Simulation summary

Ba2SiTeSe3 [P21/m] by GGA-PBEsol -> V/N 30.8 Å³/atom
potassium barium mercury antimonide (KBaHgSb) [F-43m] by LDA -> V/N 32.5 Å³/atom
Sr6CTeCl6 [P4/mmm] by LDA -> V/N 29.2 Å³/atom
intermetallic Ti2NbZn [P4/mmm] by r²SCAN -> V/N 16.8 Å³/atom
beta-V2O5 [P21/m], -1.2% biaxial strain in the (001) plane by r2SCAN+D3(BJ) -> V/N 11.1 Å³/atom; vs experiment: unstrained V2O5 (Pmmn): volume 12.80 Å³/atom (292 K, diffraction)
Cu8Si25 [P-3m1], no spin by r²SCAN -> V/N 17.9 Å³/atom
IrNi5 [Cmmm], -1.5% biaxial strain in the (010) plane by SevenNet-l3i5 (machine-learned potential) -> V/N 11.3 Å³/atom
zinc beryllium telluride (Zn3BeTe4) [I-42m] by r2SCAN+rVV10 -> V/N 26.7 Å³/atom
CaAl2Si2-type BaCd2As2 [P-3m1] by r2SCAN+rVV10 -> V/N 27.2 Å³/atom
intermetallic ZrPdAuIn [F-43m], -1% biaxial strain parallel to (111) by GGA-PBEsol -> V/N 17.9 Å³/atom
C18H14N2S4 [P21/c], +0.5% biaxial strain parallel to (100) by rVV10 -> V/N 11.0 Å³/atom; vs experiment: unstrained C18H14N2S4 (P21/c): volume 11.28 Å³/atom (295 K, diffraction)
C16H12O2Se9 [P-1] by rVV10 -> V/N 13.9 Å³/atom